DFT results

With DFT (r2SCAN), we obtain for CuCs3O2 (space group No. 11) a calculated E_gap of 1.86 eV.

With DFT (LDA), we obtain for Cu2SrO3 (space group No. 65) (3 GPa) a lowest zone-center optical phonon frequency (negative if imaginary) of 119.8 cm^-1.

Calculations on SrSbO2Cl (space group No. 65) with r²SCAN+rVV10 yield a V/N of 19.3 Å³/atom.

Calculations on BaSrCl4 (space group P4/mmm) with PET-OMAD-S (machine-learned potential) yield an arithmetic mean of the Voigt and Reuss shear moduli of 11.73 GPa, an E_Hill of 31.70 GPa, a Γ-point frequency of the computational cell's topmost phonon branch of 197.1 cm^-1, a ΔE_mix vs. Fm-3m SrCl2 and Fm-3m BaCl2 of 6.981 meV atom⁻¹, a Hill-averaged Poisson ratio of 0.351 and an aggregate compressional wave velocity V_P of 3.860 km/s.

Calculations on rock-salt ZrC (space group Fm-3m) with DFT-PBEsol yield an electron-phonon coupling constant λ of 0.173 and a 300 K electron mean free path of 22.13 nm.

With DFT-PBE, we obtain for NaHCl2 (space group R-3m) a formation energy per atom of -1.18 eV atom⁻¹.

Calculations on ordered In0.5Al0.5N (space group No. 166) with PET-OMAD-S (machine-learned potential) (remark: without LO-TO splitting) yield an ω_max(Γ) of 618 cm^-1.

With PBEsol+D3(BJ), we obtain for wurtzite AlP (uniaxial strain ε = +2% along [1-100]) an ε(0) of 10.6. In the lab, unstrained AlP (zincblende, F-43m) shows a static permittivity of 9.8 (298 K).

With DFT-PBE, we obtain for face-centered cubic Al (uniaxial strain ε = +2% along [001]) an average DOS within approximately ±0.2 eV of the Fermi level of 0.411 states/eV per atom, a ⟨v_F⟩ of 14.50 10⁵ m/s, a direction-averaged Drude plasma frequency of 12.44 eV, an intraband plasma energy for polarisation parallel to the basal plane of 12.34 eV, a c-axis Drude plasma frequency of 12.64 eV and a directionally averaged resistivity–mean free path product of 5.070 10⁻¹⁶ Ω m². Experiment gives unstrained Al (Fm-3m) a plasma energy of 15 eV, a plasma energy of 14.98 eV, a plasma energy of 15.3 eV (Drude fit to optical data) and a product of resistivity and mean free path of 7.6 10⁻¹⁶ Ω m² (single crystal, by Fuchs' model, residual resistivity against thickness).

Calculations on Rh3AcLi2(10-11) surface (space group No. 191) with DFT (r2SCAN) yield a surface formation energy of 1.09 J/m^2.

With r²SCAN+D3, we obtain for trigonal Se (space group No. 152) a density ρ of 4.83 g cm⁻³ and an energy relative to competing phases of 0 meV atom⁻¹. Experiment gives Se (P3121) a density of 4810 kg/m³ (grey).

Calculations on GaFrSi2O6 (space group No. 20) with DFT (r2SCAN) yield a formation energy per atom of -2.68 eV atom⁻¹.

With vdW-DF-cx, we obtain for CsRbO (space group C2/m) a density ρ of 4.19 g cm⁻³.

Calculations on Cr3Si-type PtMo3 with anisotropic Eliashberg theory in PBEsol yield a superconducting critical temperature T_c (anisotropic Migdal–Eliashberg) of 9.2 K. As measured, it has a superconducting temperature of 4.56 K (A15).

With r²SCAN+rVV10, we obtain for HgSb2Se4 (space group No. 12) a V/N of 27.9 Å³/atom.

Calculations on KAsF6 (space group Fm-3m) with hybrid DFT (HSE06) yield a calculated E_g^dir of 8.39 eV.